Simulation summary

r²SCAN gives In3Pd2Sc3 (space group P-62m) an Im ε_inter at ħω = 3 eV of 12 and an Im ε_inter at ħω = 5 eV of 8.7.
r2SCAN+U predicts that NiMg6O8 (space group Fm-3m) has a ΔE_hull of 0.0 meV/atom and a volumetric mass density of 3.82 g/cm^3.
r²SCAN predicts that skutterudite Pt4SrGe12 has a plasma frequency ωp of 3.5 eV, a root-mean-square Fermi velocity of 0.42 ×10⁶ m/s, a logarithmic average phonon frequency ω_log of 11 meV, a coupling-weighted RMS phonon energy of 16 meV, a λ⟨ω²⟩ of 250 meV² and a phonon energy ħω where cumulative λ(ω) reaches λ/2 of 13 meV.
r²SCAN predicts that RuZnO4 (space group P2/c) has a main component Vzz of the EFG tensor at Zn of -1.76 ×10²¹ V/m², an EFG asymmetry parameter η at the Zn site of 0.73, an abs(CQ) for Zn of 5.21 MHz, a highest Zn NQR frequency of 1.44 MHz, a main component Vzz of the EFG tensor at Ru of -9.73 ×10²¹ V/m² and an EFG asymmetry parameter η at the Ru site of 0.08.
DD-RSH-CAM gives C8H8BrNO2 (space group P21) a computed minimum direct band gap of 5.361 eV.
r²SCAN predicts that Sr2NpO6H (space group P1) has a per-atom electron population of the occupied Np(6d) states of 1.7, a Np 6d-band center vs. VBM (occupied states) of -3.15 eV, a per-atom electron population of the occupied Np(5f) states of 3.5, a Np 5f-band center vs. VBM (occupied states) of -1.89 eV, a per-atom electron population of the occupied O(2p) states of 4.7 and an O 2p-band center vs. VBM (occupied states) of -1.99 eV.
r²SCAN gives Cr2Ni5Ru (space group Immm) a resistivity–mean free path product along the worst axis of 9.58 ×10⁻¹⁶ Ω m² and a degree of transport spin polarisation of 0.0 %.
r2SCAN+rVV10 predicts that Y2LaTl3S6 (space group C2/m) has an average QTAIM charge of Tl of 0.61 e, an average QTAIM charge of La of 1.90 e, an average QTAIM charge of Y of 2.02 e and an average QTAIM charge of S of -1.29 e.
r²SCAN predicts that Zn4Ag7Ca3 (space group C2/m) has a resistivity–mean free path product along the worst axis of 20.8 ×10⁻¹⁶ Ω m².
Experiment gives ThC2 (C2/c) a volume of 14.69 Å³/atom (diffraction). MACE-MPA-0 (a learned potential that was trained on PBE), at its own relaxed structure and not DFT's predicts that α-ThC2 (space group C2/c) has a V/N of 16 Å3/atom.
PBEsol predicts that Mn2Zr2CSn2 (space group I4/mmm) (on the lattice of Mn2Zr2CGe2) has a magnetic moment per atom of 0.3 μB/atom.
r²SCAN predicts that PbPdEr (space group P-62m) has a resistivity–mean free path product along the worst axis of 67.4 ×10⁻¹⁶ Ω m².
r2SCAN+rVV10 gives orthorhombic CoB(001) on top of tetragonal FeSn2(110) an ideal work of separation (W_sep) of 2.81 J/m², a shortest distance across the interface of 2.16 Å and a V_CPD of 0.53 eV.
r2SCAN+rVV10 with HSE06 band edges gives Fm-3m RbBr(100) on I41/amd TiO2(112) a VBM of RbBr relative to TiO2 of 1.23 eV and a CBM of RbBr relative to TiO2 of 3.00 eV.
In experiments on HgCs2Se2 (Pbam), the optical gap is 3.0 eV (at an unstated temperature, by diffuse reflectance, on a powder). evGW@r2SCAN predicts that HgCs2Se2 (space group I4/mmm) has a computed VBM–CBM gap of 4.1 eV.
r²SCAN predicts that K2ZnS2O8 (space group P21/c) has a ΔHf of -1.8 eV/atom.